Computed values

Q: What does DFT-LDA give for SnPt$_2$S$_4$Se$_2$ (P3m1, No. 156)?
A: The calculated E$_g$ (direct) is 0.941 eV.

Q: What does GW (G0W0@HSE06) give for C$_{18}$H$_{10}$Cl$_2$O$_2$S$_2$ (P-1, No. 2) (at 4.5 GPa)?
A: The calculated E$_g$ (direct) is 2.803 eV.
Experimentally, C18H10Cl2O2S2 (P-1) at ambient pressure has an optical gap of 2.08 eV (295 K, optical spectroscopy).

Q: What does HSE06 hybrid DFT give for MgGaInSe$_2$Te$_2$ (C2, No. 5)?
A: The calculated E$_g$ (direct) is 1.955 eV.

Q: What does HSE06 hybrid DFT give for ordered Mg$_{0.5}$Cd$_{0.25}$Zn$_{0.25}$Te (P-4m2, No. 115) (at 3 GPa)?
A: The calculated E$_g$ (direct) is 2.635 eV.

Q: What does mBJ give for fluorite calcium fluoride (+1% uniaxial strain along [111])?
A: The calculated E$_g$ (direct) is 10.22 eV.
Experimentally, unstrained CaF2 (Fm-3m) has a smallest direct gap of 12.1 eV (far-UV reflectance).

Task: estimate the B3PW91 result for cristobalite-type germania (P4$_1$2$_1$2, No. 92) (-1.6% uniaxial strain along [110]).
Answer: calculated E$_g$ (direct) 5.575 eV
As measured, unstrained GeO2 (rutile, P42/mnm) has a band gap of 4.68 eV.

Task: estimate the GW (G0W0@r2SCAN) result for ScGe$_2$InSeS$_4$ (Cm, No. 8).
Answer: calculated E$_g$ (direct) 1.580 eV

Q: What does r2SCAN0 give for K$_2$SeCl$_2$Br$_4$ (I4/m, No. 87)?
A: The calculated E$_g$ (direct) is 3.813 eV.

Task: estimate the MGGAC result for ordered Cd$_{0.25}$Zn$_{0.75}$S$_{0.5}$Se$_{0.5}$ (Amm2, No. 38).
Answer: calculated E$_g$ (direct) 2.321 eV

Q: What does DD-RSH-CAM give for ZnTe (F-43m) (+4.5% shear strain between [001] and [110])?
A: The calculated E$_g$ (direct) is 2.237 eV.
As measured, unstrained ZnTe (F-43m) has a band gap of 2.39 eV (2 K).

Q: What does PBEsol0 give for Mg$_2$As$_2$O$_7$ (magnesium pyroarsenate) (C2/m, No. 12) (at 15 GPa)?
A: The calculated E$_g$ (direct) is 7.013 eV.

Q: What does WC give for PbGeSi4N8 (Pm)?
A: The calculated E$_g$ (direct) is 1.805 eV.

Task: estimate the HSE06 hybrid DFT result for Ge$_2$Si (P-3m1, No. 164) (-0.75% biaxial strain in the (0001) plane).
Answer: calculated E$_g$ (direct) 1.296 eV

Q: What does M06 give for Sr$_2$LaTaO$_6$ (C2/m, No. 12)?
A: The calculated E$_g$ (direct) is 6.215 eV.

Q: What does AM05 give for AlPbO$_3$ (P-31m, No. 162) (-0.5% uniaxial strain along [11-20])?
A: The calculated E$_g$ (direct) is 0.366 eV.

Q: What does ωB97X give for MgMn$_2$O$_8$ (P-3m1, No. 164)?
A: The calculated E$_g$ (direct) is 7.797 eV.

Q: What does DD-PBE0 give for wurtzite aluminum arsenide (-2.4% uniaxial strain along [0001])?
A: The calculated E$_g$ (direct) is 2.091 eV.
Experimentally, unstrained AlAs (F-43m) has a smallest direct gap of 3.01 eV (300 K).

Task: estimate the HSE06+D3(BJ) result for SrCdAsI (R-3m, No. 166).
Answer: calculated E$_g$ (direct) 1.588 eV and reciprocal of the direction-averaged inverse hole effective mass 0.330 m0

Q: What does HSE06 hybrid DFT give for MgCd$_2$SSe$_2$ (Cmc2$_1$, No. 36)?
A: The calculated E$_g$ (direct) is 2.510 eV.

Q: What does DD-r2SCANH give for rutile SnO2 (P42/mnm) (+1.5% shear strain between [110] and [001])?
A: The calculated E$_g$ (direct) is 3.854 eV.
In experiments on unstrained SnO2 (rutile, P42/mnm), the band gap is 3.54 eV (298 K, direct).

Task: estimate the DSH result for Ba$_2$GaTaO$_6$ (Fm-3m, No. 225).
Answer: calculated E$_g$ (direct) 6.404 eV

Q: What does HSE06+D3(BJ) give for Pb$_4$H$_6$Cl$_{10}$Si$_4$ (P-1, No. 2) (at 1.5 GPa)?
A: The calculated E$_g$ (direct) is 2.667 eV.

Task: estimate the HSE06 hybrid DFT result for a (100) slab of B$_2$NP (Pmn2$_1$, No. 31) (4.3 Å film).
Answer: calculated E$_g$ (direct) 1.732 eV

Task: estimate the PBEsol+D3(BJ)+U+SOC result for Mg$_5$CdTe$_6$ (P31m, No. 157).
Answer: calculated E$_g$ (direct) 1.728 eV